{"compound": "Nb₂V₃Fe", "space_group": "R3̄m, No. 166", "method": "DFT-PBEsol", "compression modulus [GPa]": 217}
{"compound": "Ba2ZnAs2", "space_group": "Ibam", "method": "r2SCAN+rVV10", "compression modulus [GPa]": 43}
{"compound": "Mn₅Co₂Al", "space_group": "P4/mmm, No. 123", "method": "DFT-r2SCAN", "compression modulus [GPa]": 119}
{"compound": "DyYO₃", "space_group": "C2, No. 5", "method": "DFT-r2SCAN", "compression modulus [GPa]": 153}
{"compound": "La₂FeB₁₀", "space_group": "Pbam, No. 55", "method": "DFT-r2SCAN", "compression modulus [GPa]": 183}
{"compound": "Hf2NiPd3Al2", "space_group": "P3m1", "method": "DFT-r2SCAN", "compression modulus [GPa]": 166}
{"compound": "Zr2Ta2Pt4SiGe3", "space_group": "Pm", "system": "1 + 1 superlattice", "method": "PET-OMAD-S (machine-learned potential)", "compression modulus [GPa]": 190}
{"compound": "Er6MnBi2", "space_group": "P-62m", "method": "r2SCAN+rVV10", "compression modulus [GPa]": 61}
{"compound": "SrZnAl₃", "space_group": "I4mm, No. 107", "method": "DFT-r2SCAN", "compression modulus [GPa]": 62}
{"compound": "HfTiCoNi", "space_group": "Amm2, No. 38", "method": "SevenNet-0 (machine-learned potential)", "compression modulus [GPa]": 146}
{"compound": "Sr₂CoO₄", "space_group": "I4/mmm, No. 139", "method": "r2SCAN+U", "compression modulus [GPa]": 119}
{"compound": "cristobalite-type BPO4", "space_group": "I-4", "method": "DFT-r2SCAN", "compression modulus [GPa]": 64, "measured": "bulk modulus 56 GPa (powder, high-pressure X-ray diffraction)"}
{"compound": "GaAl₂As₃", "space_group": "Cc, No. 9", "method": "DFT-r2SCAN", "compression modulus [GPa]": 75}
{"compound": "Cu2Au3Sn", "space_group": "Cmmm", "method": "DFT-HSE06", "compression modulus [GPa]": 118}
{"compound": "ScTiFe₄", "space_group": "F4̄3m, No. 216", "method": "DFT-r2SCAN", "compression modulus [GPa]": 133}
{"compound": "LaMg₅Ge₂", "space_group": "Immm, No. 71", "method": "DFT-r2SCAN", "compression modulus [GPa]": 54}
{"compound": "Ti₃PtN", "space_group": "Pm3̄m, No. 221", "method": "DFT-r2SCAN", "compression modulus [GPa]": 217}
{"compound": "Cu₃GeP₇", "space_group": "P2₁/m, No. 11", "method": "DFT-r2SCAN", "compression modulus [GPa]": 88}
{"compound": "TaV₂Sn", "space_group": "P4/mmm, No. 123", "method": "DFT-r2SCAN", "compression modulus [GPa]": 127}
{"compound": "GaSiO₃", "space_group": "P2₁, No. 4", "method": "DFT-r2SCAN", "compression modulus [GPa]": 23}
{"compound": "Cu₈Zn₃", "space_group": "C2/m, No. 12", "method": "DFT-r2SCAN", "compression modulus [GPa]": 147}
{"compound": "ordered InP₀.₆Sb₀.₄", "space_group": "I4̄m2, No. 119", "method": "PET-OMat-S (machine-learned potential)", "compression modulus [GPa]": 47}
{"compound": "Sc₂TaWC₄", "space_group": "P2/m, No. 10", "method": "DFT-r2SCAN", "compression modulus [GPa]": 258}
{"compound": "CaAgP", "space_group": "P-62m", "method": "DFT-r2SCAN", "compression modulus [GPa]": 73}
{"compound": "CrN", "space_group": "P6₃/mmc, No. 194", "method": "DFT-r2SCAN", "compression modulus [GPa]": 265, "measured": "CrN (Pnma): bulk modulus 243 GPa (zero-pressure modulus from compression)"}
{"compound": "Ba₄Zn₆F₁₉", "space_group": "I23, No. 197", "method": "DFT-r2SCAN", "compression modulus [GPa]": 64}
{"compound": "Ga₈GeO₁₄", "space_group": "Pmc2₁, No. 26", "method": "DFT-r2SCAN", "compression modulus [GPa]": 114}
{"compound": "SrCaAu₂As₂", "space_group": "Pnnm, No. 58", "method": "DFT-r2SCAN", "compression modulus [GPa]": 66}
{"compound": "HfZr₂Fe₅Co", "space_group": "P3̄m1, No. 164", "method": "DFT-r2SCAN", "compression modulus [GPa]": 145}
{"compound": "Ti₆InSn", "space_group": "Pm3̄, No. 200", "method": "DFT-r2SCAN", "compression modulus [GPa]": 112}
{"compound": "NbTiVSi₆", "space_group": "Fmm2, No. 42", "method": "DFT-PBEsol", "compression modulus [GPa]": 170}
{"compound": "Ru₆Cu₃Sb₈", "space_group": "P3̄m1, No. 164", "method": "DFT-r2SCAN", "compression modulus [GPa]": 141}